Calculated properties

compound	symmetry	theory	result	expt.
monoclinic SnCrTlS4	Pm, no. 6	r2SCAN+rVV10 shifted to the HSE06 gap	n(589 nm) at 51° from the a axis 2.98; refractive index at 589 nm at 35° to the c axis 3.14; RI at 589 nm (along b) 3.14	-
monoclinic Rh2PbLi2O6	C2/m, no. 12	r2SCAN shifted to the HSE06 gap	refractive index at 589 nm nearly normal to the ab plane 2.18; RI at 589 nm (along b) 3.12; n(589 nm) at 3° from the a axis 3.14	-
monoclinic NaPmS2O8	P21/m, no. 11	r2SCAN shifted to the HSE06 gap	RI at 589 nm (along b) 1.62; n(589 nm) at 35° from the a axis 1.62; refractive index at 589 nm at 42° to the c axis 1.68	-
triclinic C10H11ClCuN4O	P-1, no. 2	r2SCAN+rVV10 shifted to the HSE06 gap	refractive index at 589 nm at 23° to the c axis 1.65; RI at 589 nm (vibration direction 53° from b) 1.76; n(589 nm) at 36° from the a axis 1.95	-
monoclinic AuAgRb4P2	C2/m, no. 12	r2SCAN+rVV10 shifted to the HSE06 gap	RI at 589 nm (along b) 2.55; n(589 nm) at 21° from the a axis 3.16; refractive index at 589 nm at 21° to the c axis 3.63	-
rhombohedral SnCeAsN	R-3m, no. 166	r2SCAN+rVV10 shifted to the HSE06 gap	ordinary refractive index at 589 nm 4.15; real part of the refractive index for E ∥ c at 589 nm 4.23	-
HgS	Fddd	r2SCAN+rVV10 shifted to the HSE06 gap	na(589 nm) 2.80; RI at 589 nm (along b) 2.26; real part of the refractive index for E ∥ c at 589 nm 2.40	HgS (phase not stated): refractive index = 2.885 (single crystal, at 633 nm, in the basal plane); HgS (vermilion, P3121): refractive index = 3.14 (at 671 nm, along c, artificial pigment)
monoclinic ZrPbCl6	C2/m, no. 12	r2SCAN+rVV10 shifted to the HSE06 gap	RI at 589 nm (along b) 1.96; refractive index at 589 nm at 24° to the c axis 2.07; n(589 nm) at 39° from the a axis 2.14	-
θ-Al2O3	C2/m	r2SCAN shifted to the HSE06 gap	refractive index at 589 nm at 18° to the c axis 1.69; n(589 nm) at 32° from the a axis 1.69; RI at 589 nm (along b) 1.70	Al2O3 (R-3c): refractive index = 1.75 (in the basal plane, Mueller matrix ellipsometry)
monoclinic CoSrSeO6	C2, no. 5	r2SCAN+U shifted to the HSE06 gap	refractive index at 589 nm at 13° to the c axis 2.05; n(589 nm) at 13° from the a axis 2.32; RI at 589 nm (along b) 2.36	-
monoclinic CuBaAsSe3	P21/m, no. 11	r2SCAN+rVV10 shifted to the HSE06 gap	n(589 nm) at 31° from the a axis 3.56; refractive index at 589 nm at 48° to the c axis 4.11; RI at 589 nm (along b) 4.14	-
orthorhombic zirconium titanate (ZrTiO4)	P21212, no. 18	r2SCAN shifted to the HSE06 gap	na(589 nm) 2.36; RI at 589 nm (along b) 2.33; real part of the refractive index for E ∥ c at 589 nm 2.24	ZrTiO4 (Pbcn): refractive index = 2.2 (film, at 500 nm)
SrBON	P21/c	r2SCAN shifted to the HSE06 gap	refractive index at 589 nm at 9° to the c axis 1.83; RI at 589 nm (almost normal to the bc plane) 1.92; RI at 589 nm (along b) 1.93	-
rhombohedral AlSc3Na4S8	R-3m, no. 166	r2SCAN shifted to the HSE06 gap	ordinary refractive index at 589 nm 2.56; real part of the refractive index for E ∥ c at 589 nm 2.32	-
monoclinic AuAgK2S2	C2/m, no. 12	r2SCAN+rVV10 shifted to the HSE06 gap	RI at 589 nm (along b) 2.06; n(589 nm) at 31° from the a axis 2.31; refractive index at 589 nm at 33° to the c axis 2.50	-
monoclinic ScBi2Na3Te6	C2/m, no. 12	r2SCAN shifted to the HSE06 gap + SOC	RI at 589 nm (along b) 4.10; refractive index at 589 nm nearly normal to the ab plane 3.61; n(589 nm) at 6° from the a axis 4.32	-
rhombohedral Rh2CaTeO6	R3, no. 146	r2SCAN shifted to the HSE06 gap	ordinary refractive index at 589 nm 3.28; real part of the refractive index for E ∥ c at 589 nm 3.01	-
NaPtPuO6	P-31c	r2SCAN shifted to the HSE06 gap	ordinary refractive index at 589 nm 3.14; real part of the refractive index for E ∥ c at 589 nm 2.39	-
Cs3Ho2Br9	R-3c	r2SCAN+rVV10 shifted to the HSE06 gap	ordinary refractive index at 589 nm 1.85; real part of the refractive index for E ∥ c at 589 nm 1.83	-
orthorhombic Ba5B3O9Cl	C2221, no. 20	r2SCAN shifted to the HSE06 gap	na(589 nm) 1.77; RI at 589 nm (along b) 1.76; real part of the refractive index for E ∥ c at 589 nm 1.75	-
orthorhombic N2H8MoS4	Pnma, no. 62	r2SCAN+rVV10 shifted to the HSE06 gap	na(589 nm) 2.58; RI at 589 nm (along b) 2.68; real part of the refractive index for E ∥ c at 589 nm 2.71	-
AcZnSbO5	C2/c	r2SCAN shifted to the HSE06 gap	refractive index at 589 nm at 29° to the c axis 1.91; n(589 nm) at 49° from the a axis 1.96; RI at 589 nm (along b) 1.97	-
K2LaBiO4	P2/m	r2SCAN shifted to the HSE06 gap	n(589 nm, E ⊥ ab) 2.03; RI at 589 nm (along b) 2.19; na(589 nm) 2.19	-
monoclinic LiPrC2O6	C2/c, no. 15	r2SCAN shifted to the HSE06 gap	refractive index at 589 nm at 7° to the c axis 1.63; RI at 589 nm (along b) 1.76; RI at 589 nm (almost normal to the bc plane) 1.79	-